Calculated properties

B₂P₂O₇F₂ (P1, #1) / hybrid DFT (HSE06) / computed direct band gap 9.07 eV
FeGa₃ (iron trigallide) (P4₂/mnm, #136), structure relaxed at the r²SCAN level / DD-r2SCANH with spin-orbit coupling / computed direct band gap 1.18 eV
LaNbO₄ (lanthanum orthoniobate) (Cmc2₁, #36) / r2SCANh / computed direct band gap 4.47 eV / computed band-gap energy (incl. SOC) 4.28 eV / theoretical density 6.02 g/cc / decomposition energy (negative if stable) 33 meV/atom; vs experimental value: LaNbO4 (monoclinic fergusonite, C2/c): band gap 4.35 eV (powder, UV-vis diffuse reflectance); LaNbO4 (monoclinic, C2/c): density 5.906 g/cm³ (powder, X-ray density, XRD unit cell)
NpPuO5 (C2/c) / hybrid DFT (HSE06) / computed direct band gap 2.37 eV
Tl₃CePm₂S₆ (thallium cerium promethium sulfide) (C2/m, #12) / hybrid DFT (HSE06) (remark: 4f levels left out) / computed direct band gap 2.71 eV
Sn4Te3S (Pmn21) / hybrid DFT (HSE06) / computed direct band gap 0.29 eV / computed band-gap energy (incl. SOC) 0.19 eV / computed direct band gap with SOC 0.19 eV
Cs₂In₂Te₆O₁₆ (P1̄, #2) / hybrid DFT (HSE06) / computed direct band gap 4.42 eV / computed band-gap energy (incl. SOC) 4.34 eV / computed direct band gap with SOC 4.39 eV
Rb₂BaMgF₆ (rubidium barium magnesium fluoride) (P2₁/c, #14) / hybrid DFT (HSE06) / computed direct band gap 8.50 eV / computed band-gap energy (incl. SOC) 8.41 eV
ScSe2 (C2/m) / hybrid DFT (HSE06) / computed direct band gap 1.69 eV / computed band-gap energy (incl. SOC) 0.88 eV
SrCaVP₂O₈ (P1̄, #2) / r2SCAN+U / computed direct band gap 2.99 eV
SnS₂ (stannic sulfide) (Pnma, #62) / hybrid DFT (HSE06) / computed direct band gap 1.70 eV / computed band-gap energy (incl. SOC) 1.63 eV; vs experimental value: SnS2 (P-3m1): smallest direct gap 2.88 eV (optical measurement), band gap 2.2 eV (298 K, direct)
MgZnV2O6 (Cm) / r2SCAN+U / computed direct band gap 1.58 eV